Computed values

r²SCAN gives PdAuBi [Cmcm] a shear modulus of 18.1 GPa, a Young's modulus of 51.1 GPa, a Poisson ratio of 0.41, a density of 13.7 g/cm³, a hydrostatic bulk modulus of 89.8 GPa and a universal anisotropy index of 23.

HSE06 predicts that InScBa2Te5 [Cmc2_1] has a computed band gap of 1.50 eV.

r²SCAN predicts that ZnNi2Tb2 [Immm] (remark: 4f moments left out) has a net moment of 0.00 μB/atom.

MACE-MPA-0 (machine-learned potential) gives InAu2 [I4/mmm] a lowest optical phonon at the zone centre (negative if imaginary) of 68.00 cm⁻¹.

r²SCAN predicts that Al12Co4Y3 [P6_3/mmc] has an electrons per atom (filled shells, Y 4d) of 2.4, a band centre from the Fermi level (filled shells, Y 4d) of -2.32 eV, an electrons per atom (filled shells, Co 3d) of 8.1, a band centre from the Fermi level (filled shells, Co 3d) of -1.64 eV, an electrons per atom (filled shells, Al 3p) of 2.2 and a band centre from the Fermi level (filled shells, Al 3p) of -3.58 eV.

HSE06 + spin-orbit coupling predicts that In0.75Al0.25As0.9375Sb0.0625/GaAsSb (75% Sb), coherently strained to (001)-oriented GaAs0.25Sb0.75 has an electron barrier from the first layer into the second of 0.365 eV, a hole barrier from the first layer into the second of -0.535 eV, a computed first layer's gap of 0.740 eV and a computed second layer's gap of 0.570 eV.

mBEEF gives L12 Pd3Ti (-2.4% biaxial strain in the (111) plane) a volume of 14.1 Å³/atom. In the lab, unstrained Pd3Ti (Pm-3m) shows a volume of 13.94 Å³/atom (diffraction).

r²SCAN predicts that CdBa2Li2 [Immm] has a site moments (Cd) of 0.08 μB.

r²SCAN predicts that ScAuBa2O6 [Fm-3m] (at 300 K) has a frequency below which heat is carried in 100 nm grains (50%) of 84 cm-1 and a frequency below which heat is carried in 100 nm grains (90%) of 202 cm-1.

DD-RSH-CAM predicts that β-cristobalite-type germanium oxide [I-42d] (-1.2% uniaxial strain along [001]) has a computed smallest direct gap of 8.843 eV. Experiment gives unstrained GeO2 (rutile, P42/mnm) a band gap of 4.68 eV.

PBEsol gives TlGaInSb3 [Cc] a volume of 33.1 Å³/atom.

r²SCAN gives Be2TeSe [I-42d] a largest shear thickness coupling k2 of 1.6 %, a largest clamped film e31f of 0.27 C/m² and a largest harvesting figure of 1.0 GPa.

r²SCAN predicts that SrIrCu [Imma] has a sizes of spin moments (with spin-orbit coupling, Ir) of 0.25 μB and a net spin moment (with spin-orbit coupling) of 0.27 μB per formula unit.

r²SCAN gives Al4CuPd3Sr2 [P-4m2] a reflectance (450 nm) of 65 %, a reflectance (550 nm) of 75 %, a reflectance (633 nm) of 71 % and a reflectance (650 nm) of 71 %.

r2SCAN+rVV10 gives tellurium (Te) [R-3] (at 300 K) a lattice thermal conductivity within one 100 nm grain (a) of 1.3 W/(m K), a lattice thermal conductivity within one 100 nm grain (b) of 1.3 W/(m K) and a lattice thermal conductivity within one 100 nm grain (c) of 0.50 W/(m K).

r²SCAN predicts that Pt5NiNb [P4/mmm] has a magnetisation of 0.19 T and a spin polarisation at Fermi level of -23 %.

r²SCAN gives Ba6Ag2Au [P21/c] an energy above hull of 20 meV/atom, a cohesive energy of 2.67 eV/atom, a density of 4.88 g/cm³ and a formation energy with spin-orbit coupling of -0.291 eV/atom.

r2SCAN+rVV10 gives the (0001) face of CdI2-type hafnium disulphide (terminated by S over Hf, from the bulk band edges) a surface ionization energy of 6.52 eV.

r2SCAN+rVV10 predicts that La8Sb4AsSe3 [R-3m] has a plasma frequency of 3.54 eV, a rms Fermi velocity of 6.38 ×10⁵ m/s, a resistivity times mean free path of 25.4 ×10⁻¹⁶ Ω m², a lowest plasma frequency of 3.51 eV, a highest plasma frequency of 3.60 eV and a resistivity times mean free path along best axis of 25.2 ×10⁻¹⁶ Ω m².

r²SCAN predicts that orthorhombic perovskite VYbO3 has an energy of formation of -3.15 eV/atom.

r²SCAN gives Y2CoIrGa [Imm2] a bulk modulus of 110 GPa.

strained cells' stresses (r2SCAN) predicts that Cd2MgO3 [Cmc2_1] has a longitudinal modulus, as AMSET was given it of 147 GPa.

r²SCAN predicts that Pt3Mn2Mg [P4/mmm] has a states at the Fermi level per eV per atom of its element (Mn 3d) of 0.17 and a states at the Fermi level per eV per atom of its element (Pt 5d) of 0.10.

PBEsol gives SnMoW2C4 [P3m1] a lowest optical phonon at the zone centre (negative if imaginary) of 59.06 cm⁻¹.